Simulation summary

NaCl-type SrS by DD-RSH-CAM → calculated band gap energy Eg from DD-RSH-CAM 4.14 eV; vs measured: band gap 4.32 eV (an indirect gap, at an unstated temperature)